crystal, space group, case, observed, functional, remark, result
lithium neodymium titanium oxide (LiNdTi₂O₆), R3, -, -, r²SCAN, without LO-TO splitting, maximum zone-center phonon frequency (no LO-TO splitting) 830 1/cm
BiSb₃Se₃Te₃, Cm, "2D sheet, 1L", -, PBE+D3(BJ), -, cleavage energy E_cl 0.43 J/m^2
intermetallic NaCaBi, Pnma, -, -, r²SCAN, -, E_form -0.84 eV/atom
potassium bismuth telluride (K₃BiTe₃), P2₁3, -, -, r2SCAN+rVV10, -, ρ 4.34 g/cc; decomposition energy ΔE_d (compound minus competing phases) -13 meV atom⁻¹; cohesive energy E_c 2.78 eV/atom
Ge2ON2, Cmc21, -, -, GGA-PBE, -, ρ 4.40 g/cc; decomposition energy ΔE_d (compound minus competing phases) -19 meV atom⁻¹; cohesive energy E_c 4.73 eV/atom
ordered Sn₀.₁₂₅Si₀.₈₇₅C, R3m, -, -, TPSS, doubtful: it includes the strain energy of another functional's geometry, E_form -0.16 eV/atom
TiSnO4, Pnc2, -, -, "r2SCAN, of the electrons alone, at long wavelengths", -, refractive index 2.252; refractive index anisotropy (Δn) 0.125
Cs₂AgAsCl₆, P4mm, -, -, r2SCAN+rVV10, -, E_form -1.49 eV/atom
rock-salt TiC, -, 6 GPa, TiC (Fm-3m) at ambient pressure: volume 10.13 Å³/atom (diffraction), PET-OMAD-S (machine-learned potential), -, V/N 9.7 Å³ per atom
intermetallic La₂Rh₂In, P4/mbm, -, -, r²SCAN, -, ρ 8.50 g/cc; cohesive energy E_c 5.01 eV/atom; electronic DOS g(E_F) 0.56 per eV per atom
Ba₂Ca₂Sb₂Te, P2₁2₁2₁, "temperature: 300, mass of: Ba, mass: 173.0", -, "Boltzmann equation in r2SCAN+rVV10, with Ba's mass set to 173", -, "average lattice thermal conductivity at 300 K (BTE, r2SCAN) with the atomic mass of one element changed 0.62 W m-1 K-1; r2SCAN Boltzmann-transport lattice thermal conductivity κ_l along the best-conducting direction at 300 K after mass substitution on one element 0.66 W m-1 K-1; κ_lat along the lowest-conductivity axis (T = 300 K, BTE, r²SCAN, mass of one atomic species changed) 0.59 W m-1 K-1; r2SCAN-BTE phonon thermal conductivity anisotropy factor (highest/lowest direction) at 300 K after changing the atomic mass of one element 1.13; orientationally averaged lattice thermal conductivity κ_l at 300 K with monoisotopic elements and mass substitution on one species (Peierls–Boltzmann equation, r2SCAN) 0.62 W m-1 K-1; mean relative phonon linewidth at 300 K (BTE, r2SCAN, one element's mass changed) 2.7 %"
HfZr₂C₂N, P3m1, -, -, PET-OMAD-S (machine-learned potential), -, lowest optical-branch frequency at the BZ center (negative for an imaginary mode) 119.1 1/cm
lithium yttrium zirconium oxide (Li₃Y₃ZrO₈), C222, -, -, HSE, -, magnetization M 0.00 μB per atom
intermetallic CoPt₃, Pm3̄m, "double counting: fixed, kelvin: 600", -, "PBEsol+DMFT at 600 K with a fixed double counting, paramagnetic", -, DMFT bandgap E_g in the PM phase 0.0 eV; largest long-lived local moment along one axis in paramagnetic DMFT 1.7 μB; largest equal-time local moment ⟨m_z²⟩^(1/2) from dynamical mean-field theory (DMFT) 1.98 μB
Cs₈Ta₇SbF₄₈, R3̄, -, -, r²SCAN, -, V/N 18.1 Å³ per atom
Ba2HfSe4, Cmce, -, -, HSE, -, theoretical band-gap energy 1.79 eV
Mn3O(CN2)2, R-3m, -, -, r²SCAN, -, theoretical min. direct gap 2.12 eV
TiSn₂S₃Se₃, R3, "2D sheet, 1L", -, PBE+D3(BJ), -, cleavage energy E_cl 0.36 J/m^2
cubic Mg₃AsBr₃, -, -, -, r2SCAN+rVV10, -, V/N 23.3 Å³ per atom
BiSbSe3, -, "sheet, two layers, parallel, Se over a deeper Se", -, PBE+D3(BJ), -, interlayer binding energy E_b of the two sheets 0.403 J/m^2
intermetallic YGa₂, P6/mmm, "-2.25% biaxial strain in (112̄0), no Poisson relaxation", -, DFT-LDA, "doubtful: the average over energy may be far from the value at the Fermi level itself, and can even change the other way", "near-Fermi-level density of states (DOS, window half-width ≈ 0.2 eV) 0.409 states/eV per atom"
lanthanum nickel actinium oxide (LaNiAcO₄), I4mm, -, -, r2SCAN+U, -, V/N 14.1 Å³ per atom
double perovskite Ba₂GdNbO₆, I4/m, "neutral oxygen monovacancy (VO), O-rich conditions", -, r²SCAN, -, ΔE_f 6.53 eV
intermetallic Li₂IrGa, F4̄3m, -, -, LAK, -, "near-Fermi-level density of states (DOS, window half-width ≈ 0.2 eV) 0.275 states/eV per atom; mean carrier speed at the Fermi energy 8.744 10⁵ m/s"